DFT results

At the PET-OMAD-S (machine-learned potential) level, ordered Mg<sub>0.5</sub>Cd<sub>0.5</sub>S [R3m, #160] shows a volume per atom of 23.6 Å³ per atom.
At the r2SCAN meta-GGA level, Li5H [R-3m] shows a volume per atom of 16.1 Å³ per atom.
According to r2SCAN meta-GGA, NaZr<sub>2</sub>N<sub>3</sub> [P-3m1, #164] has a volume per atom of 12.9 Å³ per atom.
Measurements on LaSe (Fm-3m) find a volume of 27.82 Å³/atom (diffraction). At the rev-vdW-DF2 level, rock-salt lanthanum monoselenide [Fm-3m, #225] shows a volume per atom of 28.4 Å³ per atom.
According to r2SCAN meta-GGA, Y2Ru [Pnma] has a volume per atom of 24.1 Å³ per atom.
As measured, CuInSe2 (I-42d) has a volume of 24.24 Å³/atom (diffraction). According to DFT-LDA, α-copper indium selenide has a volume per atom of 23.3 Å³ per atom.
At the r2SCAN+D4 level, YHS [P-6m2, #187] shows a volume per atom of 15.0 Å³ per atom.
According to DFT (PBEsol), Hf2ZrNbO8 [P-4m2] (-1.2% biaxial strain in the (001) plane) has a volume per atom of 10.5 Å³ per atom.
At the r2SCAN+rVV10 level, La<sub>2</sub>I [P6<sub>3</sub>/mmc, #194] (no spin) shows a volume per atom of 37.1 Å³ per atom.
Experimentally, LiBSiO4 (I-4) has a volume of 9.29 Å³/atom (diffraction). At the DFT (PBEsol) level, LiBSiO<sub>4</sub> [I-4, #82] shows a volume per atom of 9.5 Å³ per atom.
At the r2SCAN meta-GGA level, MnZnP [P4/nmm] shows a volume per atom of 14.4 Å³ per atom.
According to r2SCAN+rVV10, Cs3NiH4F [P4/mmm] has a volume per atom of 21.0 Å³ per atom.
At the r2SCAN+D4 level, BiGaTe [R-3m, #166] shows a volume per atom of 33.8 Å³ per atom.
Measurements on NaB3O5 (P21/c) find a volume of 11.12 Å³/atom (diffraction). At the r2SCAN meta-GGA level, sodium triborate [P2<sub>1</sub>, #4] shows a volume per atom of 9.6 Å³ per atom.
At the r2SCAN+D4 level, CuNbCl<sub>6</sub> [P3, #143] shows a volume per atom of 24.6 Å³ per atom.
At the DFT (PBE) level, Sc<sub>4</sub>Ni<sub>5</sub>Bi<sub>4</sub> [P-43m, #215] shows a volume per atom of 19.3 Å³ per atom.
At the r2SCAN meta-GGA level, Y4Mg2Se3S5 [R3m] shows a volume per atom of 26.0 Å³ per atom.
At the PBE+U level, YV3Fe4O12 [C2/m] shows a volume per atom of 10.8 Å³ per atom.
At the r2SCAN meta-GGA level, CaCu<sub>2</sub>Ge<sub>2</sub> [I4/mmm, #139] shows a volume per atom of 17.2 Å³ per atom.
When unstrained C (Fd-3m) is measured, the volume is 5.67 Å³/atom (diffraction). According to DFT (PBE), C [Fd-3m] (-1% biaxial strain in the (001) plane) has a volume per atom of 5.6 Å³ per atom.
In experiments on unstrained Sn (Fd-3m), the volume is 34.19 Å³/atom (diffraction). At the AM05 level, α-elemental tin [Fd-3m, #227] (-0.8% uniaxial strain along [110]) shows a volume per atom of 35.1 Å³ per atom.
At the r2SCAN meta-GGA level, NaLi<sub>4</sub>Sb [P6/mmm, #191] shows a volume per atom of 20.3 Å³ per atom.
At the DFT (PBE) level, ScVSi [Pnma, #62] shows a volume per atom of 16.5 Å³ per atom.
At the r2SCAN+rVV10 level, Ga<sub>2</sub>Sb<sub>2</sub>Te<sub>5</sub> [R3m, #160] shows a volume per atom of 32.1 Å³ per atom.
In the lab, unstrained AlN (P63mc) shows a volume of 10.43 Å³/atom (diffraction). At the PBE+D4 level, aluminium nitride (-0.5% biaxial strain in the (0001) plane) shows a volume per atom of 10.3 Å³ per atom.
Experiment gives In2Se3 (R-3m) a volume of 27.85 Å³/atom (diffraction). At the HSE06+D3 level, diindium triselenide [C2, #5] shows a volume per atom of 24.7 Å³ per atom.
According to r2SCAN meta-GGA, BaBC3N3 [R-3c] has a volume per atom of 15.6 Å³ per atom.
At the r2SCAN+rVV10 level, Tl<sub>3</sub>AgSe<sub>2</sub> [P2<sub>1</sub>/c, #14] shows a volume per atom of 27.4 Å³ per atom.
At the r2SCAN meta-GGA level, AgMo<sub>6</sub>S<sub>8</sub> [R-3, #148] shows a volume per atom of 18.3 Å³ per atom.
According to vdW-DF-cx, caesium germanium bromide [R3m, #160] has a volume per atom of 65.0 Å³ per atom.
Experiment gives LiSrSb (Pnma) a volume of 27.29 Å³/atom (diffraction). According to r2SCAN+rVV10, LiSrSb [P6<sub>3</sub>/mmc, #194] has a volume per atom of 27.8 Å³ per atom.
According to r2SCAN meta-GGA, Ra2Mg [I4/mmm] has a volume per atom of 55.4 Å³ per atom.